Simulation summary

We ran r²SCAN on MnP-type NiSi and found that its ΔHf is -0.48 eV/atom. Experimentally, it has a formation enthalpy of -86.3 kJ/mol. When K8AlSb4 (Fd-3m) is calculated with r2SCAN+rVV10, the ΔHf is -0.55 eV/atom. When Ba2MgGa3Al4 (P-4m2) is calculated with r²SCAN, the ΔHf is -0.36 eV/atom. When Ru5Si3 (Pbam) is calculated with r²SCAN, the ΔHf is -0.45 eV/atom. When CuZnV2O7 (C2) is calculated with r²SCAN, the ΔHf is -2.06 eV/atom. We ran PET-OMat-S (machine-learned potential) on ScHf4N4 (I4/m) and found that its ΔHf is -1.68 eV/atom. We ran HSE06 on KLiSnS2 (C2/m) and found that its ΔHf is -1.03 eV/atom. We ran r²SCAN on Nb3Cr3C (Fd-3m) and found that its ΔHf is -0.11 eV/atom. When HfZrMoRh (P4mm) is calculated with r²SCAN, the ΔHf is -0.50 eV/atom. When BaCoGaN2 (C2/c) is calculated with r²SCAN, the ΔHf is -0.41 eV/atom. We ran r2SCAN+rVV10 on NaAu2AlF6 (R-3) and found that its ΔHf is -2.28 eV/atom. We ran r²SCAN on ZnAl2B2ON4 (P21) and found that its ΔHf is -1.52 eV/atom. When Sr2Mg3Ir2 (C2/m) is calculated with r²SCAN, the ΔHf is -0.30 eV/atom. We ran MACE-MPA-0+D3(BJ) (machine-learned potential) on ordered Mg0.25Zn0.75O (R-3m) and found that its ΔHf is -1.85 eV/atom. We ran r²SCAN on Nb2IrGa (Pmmm) and found that its ΔHf is -0.50 eV/atom. When MgZnI2 (P63/mmc) is calculated with r²SCAN, the ΔHf is -0.69 eV/atom.